r2SCAN+rVV10 run on NaAg2NpCl8 [No. 2] finished: formation energy = -1.49 eV/atom
r2SCAN+rVV10 run on Fm-3m NiSi2(110) on P-4m2 InGaSb2(100) [zincblende (110)] finished: shortest film–substrate distance = 2.60 Å, interface dipole (ID) = 0.46 eV
r²SCAN run on Ru3Co3Ni2Al4 [No. 10], (1 0 0) facet, 6.1 Å film finished: DOS within ~0.2 eV of E_F = 0.741 states/eV per atom, spin polarisation in the vicinity of the Fermi level = -13.33 %, largest on-site spin moment = 1.727 μB
r²SCAN run on Cd6SSe4Te [No. 8], neutral Cd vacancy (site 2 of 6), 36-atom cell finished: average outward displacement of the defect's nearest neighbors = -0.187 Å, largest displacement magnitude among host-lattice atoms = 0.395 Å
r²SCAN run on NaCePu2S4 [P2/m] finished: formation energy = -2.11 eV/atom
HSE12s run on SrZnSi [No. 194] finished: calculated energy gap = 0.00 eV
PET-OMAD-S (machine-learned potential) run on Tl2SBr2Cl4 [No. 139] (remark: doubtful: the cell and its end members may not have kept one structure) finished: formation energy referenced to the Fm-3m phases of Tl2SCl6 and Tl2SBr6 = 2.109 meV atom⁻¹
PBEsol run on BeO [P63/m], at 6 GPa finished: mean atomic volume = 7.9 A^3/atom; vs expt.: BeO (P63mc) at ambient pressure: volume = 6.90 Å³/atom (diffraction)
r²SCAN run on V3Ru3Si2 [R3m] finished: net magnetic moment μ = 0.13 μB per atom
r²SCAN run on Cu2GeO3 [No. 9] finished: elastic modulus c44 = 32.1 GPa, elastic modulus c55 = 32.8 GPa, elastic modulus c66 = 29.4 GPa, elastic modulus c15 = 7.2 GPa, elastic modulus c25 = -2.7 GPa, elastic modulus c35 = -3.2 GPa
HSE06 run on HfGeTe [P4/nmm] finished: formation energy = -0.78 eV/atom
a dielectric-dependent hybrid with spin–orbit coupling run on junction between β-In0.5Al0.5GaO3 and β-Al0.5In0.25Ga1.25O3 on a (001) β-In0.25Ga1.75O3 substrate (remark: this method failed a lab check: barrier for holes) finished: E_v(β-In0.5Al0.5GaO3) - E_v(β-Al0.5In0.25Ga1.25O3) = 0.0844 eV
r²SCAN run on Hf2ZnGa3 [No. 65] finished: color coordinate L* = 77, CIELAB red-green coordinate a* = 0.00, colour coordinate b* = -1, CIELAB chroma = 1
r2SCAN+rVV10 run on Hf2TiTe4 [No. 12] finished: maximum ρλ over the transport axes = 64.2 ×10⁻¹⁶ Ω m²
r²SCAN run on Ba4Nb2O9 [P321], temperature: 300 finished: c-axis lattice thermal conductivity at room temperature from the Boltzmann transport equation with r2SCAN = 1.58 W/m-K, r2SCAN isotope effect P = (κ_pure − κ_nat)/κ_nat on the lattice thermal conductivity at room temperature = 0.74 %
r²SCAN run on LaYAl2 [No. 38] finished: Al 3p electron count per atom (filled states) = 2.4, DOS-weighted average of E − E_F over occupied Al 3p states = -1.59 eV
HSE06 run on K2CrBr6 [No. 225] finished: calculated energy gap = 0.00 eV
r²SCAN run on Ca2Ni3Rh [R-3m] (remark: metallic, and in good metals electrons carry most of the heat) finished: bulk modulus divided by modulus of rigidity = 2.21, longitudinal wave speed c_L = 5.28 km s⁻¹, sound velocity v_T (shear mode) = 2.81 km s⁻¹, average elastic wave velocity v_m = 3.14 km s⁻¹, Debye temperature = 374 K, minimum lattice thermal conductivity κ_min = 0.97 W/m-K
r2SCAN+rVV10 run on BaMg2Se3 [Cmcm] finished: B_0 = 44 GPa
r²SCAN run on Fe5Si2B [No. 140], neutral Fe vacancy, site 4b at 0 0.5 0.25, Fe-rich finished: formation energy = 0.52 eV
r²SCAN run on In3Sn [No. 225] finished: Sn 5p electron count per atom (filled states) = 2.3, DOS-weighted average of E − E_F over occupied Sn 5p states = -2.94 eV
r2SCAN+rVV10 run on Tl4La3NpS8 [No. 166] finished: E_above_hull = 13 meV atom⁻¹, cohesive energy E_c = 4.90 eV/atom, density = 6.31 g/cm^3, formation energy with SOC = -1.623 eV/atom
r²SCAN run on Pb2GdAl3O8 [Pn-3m] finished: formation energy = -2.80 eV/atom
r2SCAN with spin–orbit coupling run on orthorhombic Y2TiO5 [Pnma], holes finished: Seebeck coefficient α for a doping density of 1e+18/cm³ at room temperature = 704 uV/K, Seebeck coefficient α for a doping density of 1e+19/cm³ at room temperature = 505 uV/K, Seebeck coefficient α for a doping density of 1e+20/cm³ at room temperature = 306 uV/K, Seebeck coefficient α for a doping density of 1e+21/cm³ at room temperature = 105 uV/K